Calculations on V2O2(CN2) (space group P-3m1, No. 164) with r2SCAN meta-GGA yield an electron effective mass m* of 3.20 m_e.

Calculations on PdCuAu2 (space group P4/mmm, No. 123) with r2SCAN meta-GGA yield an elastic stiffness constant C11 of 199 GPa, an elastic stiffness constant C12 of 145 GPa, an elastic stiffness constant C13 of 148 GPa, an elastic stiffness constant C33 of 192 GPa, an elastic stiffness constant C44 of 56.0 GPa and an elastic stiffness constant C66 of 53.2 GPa.

With optPBE-vdW, we obtain for In substituting for Hg in Cu2HgGeS2Se2 (space group Fmm2) (1 in 4) a calculated electronic gap between occupied and empty levels of 0.000 eV.

Calculations on Sc3Cu4Ge2Si2 (space group Immm) with r2SCAN meta-GGA yield a g(EF) of 0.21 per eV per atom.

With r²SCAN+U, we obtain for NaFe(TeO3)2 (space group Pbca, No. 61) a V/N of 13.9 Å³ per atom. Experimentally, NaFe(TeO3)2 (Pbca) has a volume of 13.78 Å³/atom (293 K, diffraction).

With r2SCAN meta-GGA, we obtain for Y4As3N (space group Pm-3m, No. 221) a mass density of 5.497 g/cm³, an average nearest-neighbor distance of 2.821 Å, a length of lattice vector a of 5.642 Å, an average distance from N to its 6 nearest neighbors of 2.821 Å and an average distance from As to its 6 nearest neighbors of 2.821 Å.

Calculations on TiNbSbO6 (space group P-1, No. 2) with r2SCAN meta-GGA yield a ∂Eg/∂p of 14.9 meV/GPa, a calculated volume deformation potential of the band gap aV of -1.63 eV, a calculated slope of the minimum direct gap vs. ln(V/V0) of -1.63 eV and a bulk modulus (K) of 109 GPa.

With HSE06 hybrid DFT, we obtain for Ge2ON2 (space group Cmc2_1, No. 36) an electronic part of the relative permittivity (εel) of 3.66, a refractive index n of 1.91, a birefringence Δn of 0.112, a R (below Eg) of 0.098 and an electronic dipole polarizability of 7.74 Å³ per formula unit. When Ge2ON2 (phase not stated) is measured, the refractive index is 1.8 (film, GeO2 layer nitrided by long ammonia anneal).

With r2SCAN meta-GGA, we obtain for Sr2Ag5Zn12 (space group R-3m, No. 166) an imaginary dielectric function ε2 (interband only) at 0.5 eV of 160, an imaginary dielectric function ε2 (interband only) at 0.75 eV of 85, an imaginary dielectric function ε2 (interband only) at 1 eV of 56, an imaginary dielectric function ε2 (interband only) at 1.25 eV of 36, an imaginary dielectric function ε2 (interband only) at 1.5 eV of 20 and an imaginary dielectric function ε2 (interband only) at 2 eV of 12.

With DFT (PBEsol), we obtain for CrZr2S4 (space group C2/m) a current-weighted electron mean free path at room temperature of 2.6 nm and a magnitude of the current spin polarization of 0.0 %.

Calculations on elpasolite-type (NH4)2NaAlF6 with r2SCAN meta-GGA yield a bulk elastic modulus of 46 GPa.

With r²SCAN+rVV10, we obtain for melt-quenched amorphous Zn0.55Sn0.21Ga0.13Al0.11O1.33 (remark: a learned potential made the glass) a k_min(300 K) in the Cahill-Pohl model of 0.99 W/m·K, a κ_min (Cahill-Pohl, high-T limit) of 1.1 W/m·K, a longitudinal sound velocity of 5.17 km s⁻¹ and a transverse acoustic velocity of 2.67 km s⁻¹.

With r²SCAN+rVV10, we obtain for P63/mmc C(0001) on Fm-3m CaSe(100) (remark: this method failed a lab check: work of separation) an interfacial work of separation of 0.310 J/m².

With r2SCAN meta-GGA, we obtain for KCrAlH6 (space group P-6m2, No. 187) a net magnetic moment μ of 0.00 μB per atom.

With r²SCAN+U+rVV10, we obtain for Cs2KMn2Br7 (space group I4/mmm, No. 139) a splitting between the top valence band and the next same-spin band of 0.00 eV.

Calculations on VO2F (space group P1) with r2SCAN meta-GGA yield an avg. Bader vol. (V) of 6.4 Å³, an avg. Bader vol. (O) of 14.3 Å³ and an avg. Bader vol. (F) of 13.4 Å³.

Calculations on ThFe4Al8 (space group I4/mmm, No. 139) with r2SCAN meta-GGA yield an E_f of -0.35 eV atom⁻¹.

With r2SCAN meta-GGA, we obtain for the (001) surface of B2AsP (space group I-42d) (ending in half a plane of B over AsP) a specific surface energy of 2.02 J/m².

With r2SCAN meta-GGA, we obtain for perovskite MgNi3C (111) a specific surface energy of 1.82 J/m².

With r2SCAN meta-GGA, we obtain for Mg2PaPuO8 (space group Cmmm, No. 65) a ΔE_hull of 51 meV/atom, a cohesive energy of 5.95 eV atom⁻¹, a mass density of 7.13 g/cm³ and a formation enthalpy with spin-orbit coupling of -3.025 eV atom⁻¹.

Calculations on SrAl2SiS6 (space group C2/c) with r²SCAN+rVV10 yield a magnitude of e²qQ/h at the Al site of 6.08 MHz, a max. NQR freq. (Al) of 1.81 MHz, a silicon electric field gradient (Vzz) of -1.91 ×10²¹ V/m² and a η of the EFG at Si of 0.77.

Calculations on electron transport in Mg3Sb2 (space group P-3m1, No. 164) with HSE06 + spin-orbit coupling yield a Seebeck coefficient at room temperature and a carrier concentration of 1e+18 cm⁻³ of -467 μV K⁻¹, a Seebeck coefficient at room temperature and a carrier concentration of 1e+19 cm⁻³ of -275 μV K⁻¹, a Seebeck coefficient at room temperature and a carrier concentration of 1e+20 cm⁻³ of -115 μV K⁻¹ and a Seebeck coefficient at room temperature and a carrier concentration of 1e+21 cm⁻³ of -38 μV K⁻¹.

Calculations on HfSe2 on CdPSe3 with r²SCAN+rVV10 yield a binding energy Eb of 13.2 meV/Å², an interlayer separation of 3.49 Å and an interfacial dipole step ΔV of 0.0750 eV.

Calculations on La2MgPd4Si3 (space group P-4m2) with r2SCAN meta-GGA yield an imaginary dielectric function ε2 (interband only) at 3 eV of 6.7 and an imaginary dielectric function ε2 (interband only) at 5 eV of 6.3.